According to r²SCAN+rVV10 with HSE06 band edges, O on Te's site in wurtzite CdTe in P63mc (in the growth that favours it most) has a defect formation energy at the valence band maximum (q = 0) of 1.20 eV and a defect formation energy at the valence band maximum (q = -1) of 2.91 eV.
At the rVV10 level, HfSeH2 in R-3m shows a lowest zone-center optical phonon frequency (negative if imaginary) of 41.02 cm^-1.
At the GGA-PBEsol level, Zn3PbSe2Te2 in Cm (remark: without LO-TO splitting) shows a highest-frequency Γ mode without LO–TO splitting of 187 cm^-1.
According to r²SCAN+rVV10 with HSE06 band edges, the polar orthorhombic hafnia-type HfO2 (210)–W (110) interface has an electron barrier height of 2.21 eV.
At the B1WC level, ZrO3 in Cmcm (at 4.5 GPa) shows a computed minimum direct energy gap of 4.793 eV.
According to PET-MAD (a learned potential that was trained on r²SCAN), at its own relaxed structure and not DFT's, MgCu2-type Al2Ca has a cell volume per atom of 21 Å³ per atom. Measurements on Al2Ca (Fd-3m) find a volume of 21.49 Å³/atom (diffraction).
At the r²SCAN level, Zr2Hf2C3 in C2/m shows a cell volume per atom of 15 Å³ per atom.
At the r²SCAN level, tetragonal SnP shows a C11 of 174 GPa, a C12 of 53.5 GPa, a C13 of 23.6 GPa, a C33 of 89.6 GPa, a C44 of 25.6 GPa and a C66 of 68.5 GPa.
At the r²SCAN level, TlNaSiO4 in Pnma shows a formation energy relative to the convex hull of 0.0 meV per atom, a cohesive energy per atom of 4.78 eV atom⁻¹, a density ρ of 5.89 g/cc and an E_form (SOC) of -2.022 eV atom⁻¹.
According to r²SCAN, Sr2GeAsN in P21/m (at 300 K) has a median mean free path Λ of thermal energy carriers of 15 nm, a median speed of heat-carrying phonons of 2.1 km/s and a τ_median of heat-conducting phonons of 7.1 ps.
At the HSE level, N on O's site next to Si on Ge's site in rutile GeO2 in P42/mnm shows an E_bind (EF at midgap, positive means attraction) of 0.07 eV, an E_bind (EF at the CBM, positive means attraction) of -0.13 eV and an E_bind (neutral pair from neutral constituents, positive means attraction) of 0.07 eV.
At the r²SCAN+U+rVV10 level, InMnBr3 in Pnma shows a VB1–VB2 splitting in the spin channel of the VBM of 0.00 eV.